Simulation summary

r2SCAN predicts that La2Fe3 (space group P-3m1) has an a of 4.124 Å and a c-axis lattice parameter of 8.183 Å.
r²SCAN+D3(BJ) gives HfZrSSe<sub>3</sub> (space group Pm) an a of 6.125 Å, a cell length b of 3.736 Å, a c-axis lattice parameter of 6.465 Å, a crystallographic density D<sub>x</sub> of 6.047 g/cm³, an average nearest-neighbor distance of 2.603 Å and an angle between the a and c axes of the conventional cell of 90.23 °.
r2SCAN predicts that Ca<sub>2</sub>Ni<sub>6</sub>Cu<sub>3</sub>Ag (space group Imm2) (+0.75% strain applied along the [001] axis) has an a of 4.944 Å, a cell length b of 8.078 Å, a c-axis lattice parameter of 8.653 Å, a crystallographic density D<sub>x</sub> of 7.023 g/cm³, an average nearest-neighbor distance of 2.500 Å and a shortest Ca–X distance (X in the first shell) of 2.824 Å.
r2SCAN predicts that SrAgCu2 (space group R-3m) has an a of 4.390 Å, a c-axis lattice parameter of 15.62 Å, a crystallographic density D<sub>x</sub> of 6.164 g/cm³ and an average nearest-neighbor distance of 2.672 Å.
r2SCAN predicts that TiPtAl (space group P6<sub>3</sub>/mmc) has an a of 4.407 Å, a c-axis lattice parameter of 5.440 Å, a crystallographic density D<sub>x</sub> of 9.796 g/cm³ and an average nearest-neighbor distance of 2.603 Å. Experiment gives it a = 4.393, c = 5.484 Å (single crystal, single-crystal X-ray diffraction).
r2SCAN predicts that Sn substituting for Nb in layered lithium niobite (1 of 8 replaced) has an a of 2.921 Å, a c-axis lattice parameter of 10.49 Å, an average distance from the dopant site to its 6 nearest neighbors of 2.242 Å and a volumetric strain based on volume per atom of 1.769 %.
r2SCAN gives CaYCo<sub>2</sub>Ga (space group Imm2) an a of 3.953 Å, a cell length b of 5.354 Å, a c-axis lattice parameter of 8.650 Å, a crystallographic density D<sub>x</sub> of 5.743 g/cm³ and an average nearest-neighbor distance of 2.570 Å.
PBEsol gives Au substituting for Fe in Lu2FeS4 (space group Fd-3m) (1 in 4) an a of 10.68 Å, an average distance from the dopant site to its 4 nearest neighbors of 2.448 Å and a volumetric strain based on volume per atom of 1.459 %.
PBEsol predicts that Ag<sub>2</sub>In (space group C2/c) has an a of 8.816 Å, a cell length b of 5.153 Å, a c-axis lattice parameter of 5.706 Å, a crystallographic density D<sub>x</sub> of 10.02 g/cm³, an average nearest-neighbor distance of 2.897 Å and an angle between the a and c axes of the conventional cell of 122.2 °.
BEEF-vdW gives Pd2HfGa (space group Fm-3m) an a of 6.457 Å.
PBEsol gives Pb<sub>2</sub>SnSeTe<sub>2</sub> (space group Cm) an a of 7.685 Å, a cell length b of 4.437 Å, a c-axis lattice parameter of 10.87 Å, a crystallographic density D<sub>x</sub> of 7.769 g/cm³, an average nearest-neighbor distance of 3.105 Å and an average distance between Se and its 6 nearest neighbours of 3.038 Å.
PBEsol predicts that K2NiF4-type Rb<sub>2</sub>NiF<sub>4</sub> (parallel magnetic moments) has an a of 4.075 Å, a c-axis lattice parameter of 13.59 Å, a crystallographic density D<sub>x</sub> of 4.498 g/cm³ and an average nearest-neighbor distance of 2.243 Å. In experiments on Rb2NiF4 (tetragonal, I4/mmm), a = 4.087, c = 13.71 Å (X-ray powder diffraction).
r2SCAN gives ZrIn3 (space group I4/mmm) (-1.2% biaxial strain in the (001) plane) an a of 4.204 Å, a c-axis lattice parameter of 9.955 Å, a crystallographic density D<sub>x</sub> of 8.223 g/cm³, an average nearest-neighbor distance of 2.973 Å, a shortest In–X distance (X in the first shell) of 2.973 Å and a distance from In to its farthest first-shell neighbor of 3.258 Å. As measured, unstrained ZrIn3 (I4/mmm) has a = 4.238, c = 9.786 Å.
r2SCAN predicts that Hf substituting for Ta in NaBa<sub>3</sub>TaO<sub>6</sub> (space group R-3c) (1 of 4 replaced) has an a of 10.31 Å, a c-axis lattice parameter of 11.98 Å, an average distance from the dopant site to its 6 nearest neighbors of 2.101 Å and a volumetric strain based on volume per atom of 0.723 %.
r2SCAN predicts that Ga substituting for Ni in HfNi<sub>2</sub>Si<sub>2</sub> (space group I4/mmm) (1 of 10 replaced) has an a of 3.715 Å, a c-axis lattice parameter of 9.796 Å, an average distance from the dopant site to its 4 nearest neighbors of 2.399 Å and a volumetric strain based on volume per atom of 1.346 %.
r2SCAN predicts that La<sub>2</sub>TiZnAs<sub>2</sub>O<sub>2</sub> (space group P-4m2) has an a of 4.084 Å, a c-axis lattice parameter of 9.239 Å, a crystallographic density D<sub>x</sub> of 6.174 g/cm³, an average nearest-neighbor distance of 2.469 Å, a shortest As–X distance (X in the first shell) of 2.562 Å and a distance from As to its farthest first-shell neighbor of 2.562 Å.